r2SCAN+U gives MgCrV(PO4)2F2 [P-1] a theoretical smallest valence-to-conduction band separation at the same k-point of 1.69 eV.
r2SCAN gives CuPt-ordered Ga2AsP [R3m] a bulk modulus of 80 GPa.
r2SCAN with spin–orbit coupling gives p-type transport in nevskite (bismuth monoselenide) (remark: The undoped crystal's own electrons and holes change the coefficient by 10 μV/K or more up to 10²⁰ per cm³ at 300 K, up to 10²⁰ at 600 K and up to 10²¹ at 900 K, and the second set's often at heavier doping and lower temperature too. Those values, of which some even have their sign reversed, hang on the overlap, and on giving electrons and holes the same relaxation time. r2SCAN can close a real gap. HSE06 gives these bands no gap) a maximum power factor divided by relaxation time at room temperature of 4.7 ×10¹⁰ W/(m K² s), a maximum power factor divided by relaxation time at 600 K of 3.6 ×10¹⁰ W/(m K² s) and a maximum power factor divided by relaxation time at 900 K of 2.3 ×10¹⁰ W/(m K² s).
r2SCAN predicts that monoclinic GaBNP [C2/m] (remark: doubtful: it includes the strain energy of another functional's geometry) has a ΔHf of -0.37 eV atom⁻¹.
r2SCAN+U shifted to the HSE06 gap predicts that ZnCoF4 [P21/c] has a static refractive index n(0) of 1.54, a high-frequency dielectric constant ε∞ of 2.36, a refractive index at a wavelength of 589 nm of 1.55, a zero-frequency electronic birefringence Δn(0) of 0.024, a birefringence (λ = 589 nm) of 0.024 and an Abbe number of 68.
r2SCAN+rVV10 with HSE06 band edges gives a film of TaSi2(10-10) (P6422) on Cu2SiSe3(010) (Cc) (remark: this method failed a lab check: a barrier's change between two metals on one substrate) an n-type barrier height of 0.84 eV and a p-type barrier height of 0.58 eV.
r2SCAN+U predicts that monoclinic Sr2Ni(BO3)2 [C2/m] has a b-axis hole effective mass of 1.2 mₑ, an effective hole mass parallel to a of 4.2 mₑ and an effective mass of holes along c* of 26 mₑ.
r2SCAN predicts that rhombohedral CsNa2RhCl6 [R-3] has a lowest zone-centre optic mode frequency (negative when imaginary) of 37.82 cm⁻¹, an average high-frequency dielectric constant of 2.616, an orientationally averaged refractive index in the long-wavelength limit of 1.617 and a Δn (ne − no) of -0.083.
r2SCAN gives monoclinic Ca3Pa2MgP6 [C2/m] an electron band mass of 0.81 mₑ.
r2SCAN gives a N-on-O substitution (site 4 of 6) in monoclinic Ca2LaRuO6 [Pc] (1 in every 24 substituted) (remark: not the ground state) a net magnetic moment of the simulation cell (spin only) of 9 μ_B and a maximum spin magnetic moment on a single atom of 1.787 μ_B.
r2SCAN+rVV10 gives Cs4TlI5 [I4] a principal EFG component Vzz at the Cs site of 1.76 ×10²¹ V/m², a (Vxx − Vyy)/Vzz at the Cs site of 0.71, a magnitude of CQ(Cs) of 0.146 MHz, a frequency of the uppermost Cs NQR line of 0.030 MHz, a principal EFG component Vzz at the Tl site of 2.75 ×10²¹ V/m² and a (Vxx − Vyy)/Vzz at the Tl site of 0.00.
r2SCAN predicts that BaAu2P4 [Fddd] has a ΔHf of -0.58 eV atom⁻¹.
Stillinger-Weber (force field) gives rhombohedral Hg2Zn3STe4 [R3m] a V/N of 28.2 Å3/atom.
r2SCAN gives monoclinic Mn7Si3O14 [P21] a V/N of 11.3 Å3/atom.
r2SCAN+U gives double perovskite Ca2CoReO6 an elastic shear modulus of 63.7 GPa, a Young's modulus of 168 GPa, a Poisson's coefficient ν of 0.32, a mass density of 6.06 g/cm3, an incompressibility K of 151 GPa and an elastic anisotropy (universal index) of 0.17.
r2SCAN+rVV10 gives a MgSc2S4(110) (Fd-3m)/CuCl(110) (F-43m) stack an ideal work of separation (W_sep) of 0.70 J/m^2, a shortest nearest-neighbour distance across the interface of 2.16 Å and a dipole-induced potential shift at the interface of -0.46 eV.
r2SCAN predicts that orthorhombic Zr3CoC [Cmcm] has a V/N of 16.7 Å3/atom.
r2SCAN+rVV10 shifted to the HSE06 gap gives monoclinic Sb2CNH3F14 [P21/m] a lowest photon energy with direct absorption coefficient α_dir ≥ 1 μm⁻¹ of 7.64 eV, a theoretical absorption threshold measured from the band-gap energy of 0.42 eV, a lowest photon energy with direct absorption coefficient α_dir ≥ 10 μm⁻¹ of 7.94 eV, a direct-transition absorption coefficient α(589 nm) of 0.00 per μm and a maximum theoretical PV efficiency for a 0.5-micrometer-thick absorber (direct absorption only) of 0.0 %.
r2SCAN predicts that tetragonal Ag2MgTiS4 [I-4] has a √⟨u_c²⟩ of Ag at 298 K of 0.196 Å, a root mean square atomic displacement (Ag, ⊥ c, 298 K) of 0.185 Å, a √⟨u_c²⟩ of Mg at 298 K of 0.140 Å, a root mean square atomic displacement (Mg, ⊥ c, 298 K) of 0.141 Å, a √⟨u_c²⟩ of Ti at 298 K of 0.111 Å and a root mean square atomic displacement (Ti, ⊥ c, 298 K) of 0.113 Å.
r2SCAN predicts that tetragonal ordered VW0.2Mo0.8 [P4/mmm] has a V 3d projected DOS at the Fermi level (states/eV per V atom) of 0.60, a W 5d projected DOS at the Fermi level (states/eV per W atom) of 0.46 and a Mo 4d projected DOS at the Fermi level (states/eV per Mo atom) of 0.45.
In the lab, Ni2TaAl (Fm-3m) shows a Debye temperature of 299 K (calorimetric, low-temperature specific heat). r2SCAN gives hexagonal Ni2TaAl [P63/mmc] (remark: metallic, and in good metals electrons carry most of the heat) a bulk modulus divided by modulus of rigidity of 1.97, a P-wave velocity VP of 5.86 km/s, a transverse wave speed cT of 3.22 km/s, a mean sound speed of 3.59 km/s, a Debye temperature of 452 K and a theoretical minimum κL of 1.2 W/mK.
r2SCAN+U gives trigonal Ba3Bi2FeO9 [P-3m1] a number of 3d electrons per iron atom in filled states of 5.6, a Fe 3d-band center vs. EF (occupied states) of -6.62 eV, a number of 2p electrons per oxygen atom in filled states of 5.1 and an O 2p-band center vs. EF (occupied states) of -3.08 eV.
r2SCAN+rVV10 predicts that orthorhombic BaDyCuTe3 [Cmcm] has an electron band mass of 0.49 mₑ.
PET-MAD-S 1.6 (machine-learned potential) gives tetragonal Hf4Ru5Zn [P4/mmm] (at a pressure of 10 GPa) a V/N of 15.4 Å3/atom.
r2SCAN gives ScO [P63/m] a Sc 3d projected DOS at the Fermi level (states/eV per Sc atom) of 0.26 and an O 2p projected DOS at the Fermi level (states/eV per O atom) of 0.018.
HSE06 gives La on Zr's site next to Mg on Hf's site in HfZrO4 [Pc] (an ordered alloy) (remark: shallow levels aren't counted) a lower limit of the stable charge-state range of -3 e.
r2SCAN gives orthorhombic HfAgB [Cmcm] a V/N of 14.0 Å3/atom.
PBEsol, with the gap widened to HSE06's predicts that pyrite-type CdS2 [Pa-3] has a high-frequency dielectric constant with the band gap corrected to the HSE06 value of 6.7 and a static dielectric constant ε0 with a scissor correction to the HSE06 gap of 13.7.
r2SCAN+U gives monoclinic Na2CuFeO4 [P2/m] a mass density of 4.40 g/cm3, a formation energy with respect to competing phases of 58 meV/atom and a density of states at the Fermi level of 0.37 per eV per atom.
r2SCAN+rVV10 with HSE06 band edges predicts that R-3m KTbS2(10-11) on Fd-3m Si(100) (remark: 4f levels left out) has a valence band offset Ev(KTbS2) − Ev(Si) of -1.76 eV and a conduction band offset Ec(KTbS2) − Ec(Si) of 0.268 eV.
r2SCAN gives monoclinic BiGaO3 [Cm] an εs of 35.7.
r2SCAN gives rhombohedral ordered MgS0.25Te0.75 [R3m] an εs of 7.4.